La₃FeAlS₇ (lanthanum iron aluminum sulfide) in P6₃, no. 173 was studied in r2SCAN, where its magnetic ordering temperature in the mean-field approximation equals 338 K, its θCW equals -341 K, its bandwidth of the spin-wave dispersion equals 45 meV and its maximum magnon velocity equals 21 km s⁻¹.
Within r2SCAN, Ba₃Cu₂O₄F₂ in I4/mmm, no. 139 is found to have a magnetic ordering temperature in the mean-field approximation of 336 K, a θCW of -313 K, a bandwidth of the spin-wave dispersion of 503 meV and a maximum magnon velocity of 130 km s⁻¹.
In experiments on NiV2O6 (P-1), the Curie-Weiss temperature is 6.8 K (for Ni, from a Curie–Weiss fit, on a polycrystal). NiV₂O₆ (nickel vanadium oxide) in Amm2, no. 38 was studied in r2SCAN+U, where its magnetic ordering temperature in the mean-field approximation equals 7.1 K and its θCW equals -5.7 K.
Within r2SCAN, CaRh₂Cu₄ intermetallic in I4/mmm, no. 139 is found to have a magnetic ordering temperature in the mean-field approximation of 451 K, a θCW of 451 K and a bandwidth of the spin-wave dispersion of 811 meV.
Within r2SCAN, V₂Ru₃Ga intermetallic in P4/mmm, no. 123 is found to have a magnetic ordering temperature in the mean-field approximation of 118 K and a θCW of 118 K.
Within r2SCAN, YFeIn intermetallic in C2/m, no. 12 is found to have a magnetic ordering temperature in the mean-field approximation of 1010 K, a θCW of 868 K, a bandwidth of the spin-wave dispersion of 402 meV and a maximum magnon velocity of 31 km s⁻¹.
Within r2SCAN, RaFe₂Se₄ (radium iron selenide) in I4/m, no. 87 is found to have a magnetic ordering temperature in the mean-field approximation of 1920 K, a θCW of -2190 K, a bandwidth of the spin-wave dispersion of 233 meV, a maximum magnon velocity of 100 km s⁻¹ and a lowest magnon velocity of 27 km s⁻¹.
Within r2SCAN, NbCo₂Rh intermetallic in P4/mmm, no. 123 is found to have a magnetic ordering temperature in the mean-field approximation of 574 K, a θCW of 574 K and a bandwidth of the spin-wave dispersion of 586 meV.
Within r2SCAN, CrOBr₂ in Immm, no. 71 is found to have a magnetic ordering temperature in the mean-field approximation of 673 K and a θCW of 673 K.
CsLiFe₂Cl₆ (cesium lithium iron chloride) in P1, no. 1 was studied in r2SCAN+U+rVV10, where its magnetic ordering temperature in the mean-field approximation equals 23 K, its θCW equals -24 K, its bandwidth of the spin-wave dispersion equals 3.0 meV and its maximum magnon velocity equals 1.4 km s⁻¹.
Within r2SCAN+U+rVV10, KMnICl₂ in P2₁/m, no. 11 is found to have a magnetic ordering temperature in the mean-field approximation of 51 K, a θCW of -55 K, a bandwidth of the spin-wave dispersion of 5.5 meV and a maximum magnon velocity of 4.2 km s⁻¹.
Within r2SCAN+rVV10, Rb₂VS₃ (rubidium vanadium sulfide) in Cmcm, no. 63 is found to have a magnetic ordering temperature in the mean-field approximation of 202 K, a θCW of 202 K, a bandwidth of the spin-wave dispersion of 207 meV, a Dsw of 28 meV Å² and an exchange stiffness of 0.07 pJ/m.